When CeN (Fm-3m, 8 atoms per cell, pure and stoichiometric) is measured, the cell volume is 126.4 Å³, or 15.79 Å³ per atom. When Na2CaMgP2O8 (P-3m1, Z = 1, diffraction) is measured, the cell volume is 176.7 Å³, or 12.62 Å³ per atom. Researchers measured C5H5NOS2 (Pbca, Z = 8, 298 K, diffraction) and found that its cell volume is 1352 Å³, or 12.07 Å³ per atom. When Fe3Si (cubic AlFe3-type, Fm-3m, 16 atoms per cell, powder, 300 K, X-ray diffraction) is measured, the cell volume is 180.4 Å³, or 11.27 Å³ per atom.